The first ionization energy of the N atom is 1402 kJ/mol. O has a first ionization energy of 1314 kJ/mol. The first ionization energy of F is 1681 kJ/mol. Tables give the first ionization energy of Ne as 2081 kJ/mol. The first ionization energy of Na is 496 kJ/mol. For Mg, the first ionization energy is 738 kJ/mol.